Computed values

crystal & space group & system & method & remark & result & measured \\
\hline
wurtzite CdS & P63mc & - & r²SCAN and r²SCAN+rVV10 & signs depend on the cell's orientation & ionic contribution to the electro-optic coefficient r$_{33}$ -1.32 pm/V; ionic contribution to the electro-optic coefficient r$_{13}$ 0.69 pm/V; ionic contribution to the electro-optic coefficient r$_{51}$ 0.60 pm/V & - \\
HgK$_2$SiSe$_4$ & I$\bar{4}$2m & under uniaxial strain of -1.2% in the [001] direction & DFT-r2SCAN & - & atomic volume 27.4 Å³/atom & - \\
Ba2Al2As3 & C2/m & - & r²SCAN+rVV10 & - & modulus of elasticity in shear 19.8 GPa; Young's modulus E 51.4 GPa; ν 0.30; D$_{calc}$ 4.75 g cm⁻³; modulus of hydrostatic compression 43.2 GPa; A^U 1.2 & - \\
Pd$_3$Ni$_3$Nb$_2$ & P2$_1$/m & (0 0 1) surface plane, slab: large & BEEF-vdW, on RPBE's structures & - & ΔE$_{ads}$ of C* (DFT, BEEF-vdW) 3.05 eV; ΔE$_{ads}$ of O* (DFT, BEEF-vdW) -1.01 eV; E$_{ads}$(C) − E$_{ads}$(O) (BEEF-vdW) 4.06 eV & - \\
Fr4NaBr5 & I4 & - & r²SCAN+rVV10 & - & average Fr Bader charge 0.84 e; average Na Bader charge 0.89 e; average Br Bader charge -0.85 e & - \\
Zn$_2$Pt$_2$LaBa & P$\bar{3}$m1 & (10$\bar{1}$1) surface plane, Ba termination above Zn & DFT-r2SCAN & - & WF 2.46 eV & - \\
spinel cobalt chromite & Fd$\bar{3}$m & - & optB88-vdW & - & theoretical E$_g$ (direct) 0.59 eV & band gap 2.5 eV (single crystal, 10 K, optical conductivity onset from reflectivity) \\
IGZO (InGaZnO$_4$) & P2/m & lithium–nitrogen complex (LiZn–NO), alloy with ordered site occupancy & DFT-HSE06 & Li_Zn–N_O(+4) has rearranged away from the named sites; Li_Zn–N_O(+4) may not be converged & charge-state transition level (4+/3+) referenced to the VBM 0.66 eV; charge-state transition level (4+/3+) under the CBM 2.32 eV & - \\
copper pyrovanadate (Cu$_2$V$_2$O$_7$) & C2/c & - & r²SCAN+U & - & electric field gradient V$_{zz}$ at Cu -8.77 ×10²¹ V/m²; asymmetry parameter η of the Cu EFG tensor 0.24; absolute value of the nuclear quadrupole coupling constant of copper 46.7 MHz; highest-frequency Cu NQR line 23.6 MHz; electric field gradient V$_{zz}$ at V -5.04 ×10²¹ V/m²; asymmetry parameter η of the V EFG tensor 0.72 & - \\
CoHgC$_4$N$_4$Se$_4$ & I$\bar{4}$ & +0.8% (001) biaxial strain & DFT-r2SCAN & doubtful: it relaxed to a cell whose proportions differ from the given one's by over 8% & hole eff. mass (directional harmonic avg.) 2.707 m0; maximum atom-resolved spin moment 2.482 Bohr magnetons; energy relative to the unstrained structure 0.155 meV per atom; mean in-plane normal stress in the tension-positive convention 0.141 GPa & - \\
BiRb & P2$_1$/c & - & r²SCAN+rVV10 & - & energy spacing of the two uppermost valence bands 0.00 eV & - \\
KBiS2 & R-3m & Ni on Bi's site, in the growth that favours it most & r²SCAN+rVV10 with HSE06 band edges & further charges may be stable & E$_{form}$ (E$_F$ at midgap) 1.19 eV & - \\
Si$_8$C$_2$SnGe$_5$ & Fmm2 & +1.5% shear deformation between [100] and [010] & SOGGA11 & - & theoretical VBM–CBM gap 0.00 eV & - \\
AlPd$_4$NiP & P4/mmm & - & DFT-r2SCAN & - & width of the energy range where the principal components of Re ε differ in sign 0.00 eV; avg. Im ε$_{inter}$ for λ from 800 to 2500 nm 49 & - \\
AlAu$_2$Sr$_2$ & C2/c & - & DFT-r2SCAN & - & ε$_1$ at 633 nm -9.6; Im(ε) at 633 nm 11 & - \\
InAg$_5$Mg$_7$ & Imm2 & - & DFT-r2SCAN & - & ε$_1$ at 633 nm -27; Im(ε) at 633 nm 16 & - \\